Calculated properties

Compound	Space group	System	Functional	Result	observed
ZnS (110) (F-43m) on top of KAuO2 (011) (Pmmm)	-	-	r²SCAN+rVV10	work of separation 0.42 J/m²; shortest distance across 2.04 Å; interface dipole 0.93 eV	-
monoclinic Cd2Si2As3P	C2, No. 5	-	r2SCAN	energy above hull 3 meV/atom; cohesive energy 3.16 eV/atom; density 4.80 g/cm³	-
orthorhombic TaI2Cl2	Immm, No. 71	F_Cl defect, chemical potentials set by the host's decomposition products	r²SCAN+rVV10 with HSE06 band edges	formation energy with Fermi level at valence band top (charge 0) 0.09 eV	-
tetragonal FeRh2In	P4/mmm, No. 123	120° magnetic spiral	PBEsol	net magnetic moment 0.0 μB/atom	-
RuW3Ni2Cu2Al8	Fmmm	-	PBEsol	density of states within about 0.4 eV of the Fermi level 0.506 states/eV per atom; shear modulus (Hill average) 63.02 GPa; Young's modulus (Hill average) 168.3 GPa; Poisson's ratio (Hill average) 0.335; longitudinal speed of sound in a polycrystal 5.456 km/s; transverse speed of sound in a polycrystal 2.717 km/s	-
monoclinic Li2BiSbSe4	P2/m, No. 10	-	SevenNet-0 (machine-learned potential)	lowest optical phonon at the zone centre (negative if imaginary) -38.16 cm⁻¹	-
NiO	Fm-3m	-	HSE06	calculated band gap 4.5 eV	optical gap = 3.8 eV (at an unstated temperature, by optical reflectance)
Bi2MnTiO6	Pm	-	r²SCAN+U	sizes of spin moments (with spin-orbit coupling, Mn) 4.00 μB	-
tetragonal Sr2AuZn4Al3	P-4m2, No. 115	-	r2SCAN	unscreened plasma energy of free electrons 5.33 eV; least unscreened plasma energy over polarisations 4.51 eV; lowest plasmon 11.72 eV; plasmonic quality −ε1/ε2 at 633 nm 0.46; sunlight absorbed by an opaque piece 32 %; daylight through a 10 nm film 27 %	-
orthorhombic Ca2NiRhGe4	Amm2, No. 38	-	r2SCAN	nearest neighbours (Ni–Ge) 2.45 Å; nearest neighbours (Rh–Ge) 2.51 Å; nearest neighbours (Ca–Ni) 2.96 Å; nearest neighbours (Ca–Rh) 2.98 Å	-
tetragonal Ga2AsBi	I-42d, No. 122	-	SCAN	calculated band gap 0.0 eV	-
rhombohedral YInTeSe	R3m, No. 160	-	r²SCAN+rVV10	rms displacement at 298 K (Y, c) 0.138 Å; rms displacement at 298 K (Y, perpendicular to c) 0.096 Å; rms displacement at 298 K (In, c) 0.174 Å; rms displacement at 298 K (In, perpendicular to c) 0.176 Å; rms displacement at 298 K (Te, c) 0.124 Å; rms displacement at 298 K (Te, perpendicular to c) 0.109 Å	-